Computed values

| compound | space group | case | theory | remark | result | measured |
|---|---|---|---|---|---|---|
| Sc3SiSe2 | Immm, orthorhombic | - | r2SCAN | - | formation energy relative to the convex hull 0.0 meV per atom; cohesive energy Ec 5.18 eV atom⁻¹; DOS at the Fermi level 0.32 per eV per atom; bare linear specific-heat coefficient γb 4.50 mJ/(mol K²); crystal density 4.33 g/cm^3 | - |
| ScGe2 | Cmcm, orthorhombic | - | r2SCAN, harmonic, at constant volume | - | harmonic phonon specific heat Cph at 298 K using the r2SCAN functional 70.5 J/(mol K) | - |
| Zr5O2N | C2/c, monoclinic | - | r2SCAN | - | formation energy relative to the convex hull 51 meV per atom; cohesive energy Ec 6.80 eV atom⁻¹; DOS at the Fermi level 0.43 per eV per atom; bare linear specific-heat coefficient γb 8.00 mJ/(mol K²); crystal density 6.94 g/cm^3 | - |
| Zr5AlSn3 | P63/mcm | - | r2SCAN | - | formation energy relative to the convex hull 0.0 meV per atom; cohesive energy Ec 5.30 eV atom⁻¹; DOS at the Fermi level 0.64 per eV per atom; bare linear specific-heat coefficient γb 13.59 mJ/(mol K²); crystal density 7.19 g/cm^3; ΔHf (incl. SOC) -0.658 eV atom⁻¹ | - |
| glassy GeTeSe (atomic ratio Ge:Te:Se = 8:78:14) | - | - | r2SCAN+rVV10 | a learned potential made the glass | vibrational entropy at 300 K 5.98 k_B per atom; vibrational zero-point energy 18.3 meV per atom | - |
| TiCu3Al2 | P63/mmc | - | PBEsol+DMFT | - | electronic specific heat coefficient Cel/T 9.048 mJ/(mol K²) | - |
| TiCrGeC | P-3m1 | - | r2SCAN | - | formation energy relative to the convex hull 28 meV per atom; cohesive energy Ec 5.38 eV atom⁻¹; DOS at the Fermi level 0.37 per eV per atom; bare linear specific-heat coefficient γb 3.48 mJ/(mol K²); crystal density 6.03 g/cm^3 | - |
| RuB2 | Pmmn, orthorhombic | biaxially strained by +0.5% in the (100) plane | PBEsol+DMFT | - | electronic specific heat coefficient Cel/T 1.452 mJ/(mol K²) | RuB2 (Pmmn): Sommerfeld coefficient = 1.65 mJ/(mol K²) (from 0.085 to 3 K, from the heat capacity, on a polycrystal) |